First-principles data

We ran PBE0 on ilmenite-type LiTaO3 [R-3] and found that its theoretical min. direct gap is 6.96 eV, its theoretical band gap in the presence of spin-orbit coupling is 6.92 eV, its density ρ is 6.97 g/cc and its energy above the convex hull of competing phases is 48 meV/atom. In the lab, LiTaO3 (R3c) shows a smallest direct gap of 4.9 eV (298 K), a band gap of 4.7 eV and a density of 7.454 g/cm³.
When monoclinic MgVO2 [No. 13] is calculated with HSE06, the theoretical min. direct gap is 3.38 eV.
When La2HfO5 [Cmcm] is calculated with HSE06, the theoretical min. direct gap is 5.11 eV, the theoretical band gap in the presence of spin-orbit coupling is 5.03 eV and the theoretical direct band gap with SOC is 5.10 eV.
We ran HSE06 on Ca2BiScO6 [P21/c] and found that its theoretical min. direct gap is 3.93 eV.
When tetragonal TaMoO4 [No. 113] is calculated with r2SCAN+U, the theoretical min. direct gap is 2.34 eV.
We ran HSE06 on hexagonal AlTaN2 [No. 194] and found that its theoretical min. direct gap is 2.20 eV.
We ran HSE06 on monoclinic Ba2Sr5B4S13 [No. 15] and found that its theoretical min. direct gap is 3.51 eV and its theoretical band gap in the presence of spin-orbit coupling is 3.49 eV.
We ran HSE06 on SrSb2O6 [P63/mcm] and found that its theoretical min. direct gap is 5.08 eV, its theoretical band gap in the presence of spin-orbit coupling is 4.69 eV and its theoretical direct band gap with SOC is 5.08 eV. In the lab, SrSb2O6 (P-31m) shows a band gap of 5.0 eV (powder, optical).
We ran HSE06 on orthorhombic LiPmGeO4 [No. 60] (remark: 4f levels left out) and found that its theoretical min. direct gap is 6.12 eV.
We ran HSE06+D3 on tetragonal BeZnPo2 [No. 122] and found that its theoretical min. direct gap is 1.65 eV, its theoretical band gap in the presence of spin-orbit coupling is 0.79 eV, its density ρ is 7.65 g/cc and its energy above the convex hull of competing phases is 6 meV/atom.
When hexagonal Tl2Si4O9 [No. 176] is calculated with r2SCAN, the theoretical min. direct gap is 3.76 eV.
When rhombohedral ordered In0.5Al0.5F3 [No. 148] is calculated with HSE06, the theoretical min. direct gap is 7.79 eV and the theoretical band gap in the presence of spin-orbit coupling is 7.74 eV.
We ran r2SCAN+D4 on CoSb3 [Im-3] and found that its theoretical min. direct gap is 0.47 eV. When it is measured, the band gap is 0.04 eV (skutterudite, single crystal, Shubnikov-de Haas).
When Tl2TiBr6 [Fm-3m] is calculated with r2SCAN+rVV10, the theoretical min. direct gap is 1.61 eV and the theoretical band gap in the presence of spin-orbit coupling is 1.51 eV.
When triclinic C32H40Cl4N2Pd [No. 2] is calculated with r2SCAN+rVV10, the theoretical min. direct gap is 2.24 eV.
When trigonal BaCeV2O8 [No. 164] is calculated with HSE06, the theoretical min. direct gap is 3.68 eV and the theoretical band gap in the presence of spin-orbit coupling is 3.60 eV.
When As2SO6 [P21212] is calculated with GW (G₀W₀@r2SCAN), the theoretical min. direct gap is 7.30 eV, the quasiparticle residue at the top of the valence band is 0.80, the quasiparticle renormalization factor Z at the CBM is 0.83, the theoretical band gap in the presence of spin-orbit coupling is 7.00 eV and the theoretical direct band gap with SOC is 7.27 eV.
We ran r2SCAN on monoclinic CoV2Se4 [No. 12] and found that its theoretical min. direct gap is 0.12 eV.
We ran HSE06 on cubic CsBe2H5 [No. 213] and found that its theoretical min. direct gap is 6.38 eV and its theoretical band gap in the presence of spin-orbit coupling is 6.34 eV.
When monoclinic AgAuSe4 [No. 13] is calculated with r2SCAN, the theoretical min. direct gap is 0.86 eV and the theoretical band gap in the presence of spin-orbit coupling is 0.23 eV.
We ran r2SCAN+rVV10 on monoclinic KNa2Ag3Cl6 [No. 12] and found that its theoretical min. direct gap is 3.03 eV.
We ran HSE06 on orthorhombic ordered Sn0.25Ge0.75Te [No. 31] and found that its theoretical min. direct gap is 0.74 eV, its theoretical band gap in the presence of spin-orbit coupling is 0.63 eV and its theoretical direct band gap with SOC is 0.63 eV.
When triclinic Ca2CrWO6 [No. 2] is calculated with HSE06, the theoretical min. direct gap is 0.81 eV.
When orthorhombic Ba3CeSe7 [No. 44] is calculated with HSE06, the theoretical min. direct gap is 1.84 eV, the theoretical band gap in the presence of spin-orbit coupling is 1.58 eV and the theoretical direct band gap with SOC is 1.65 eV.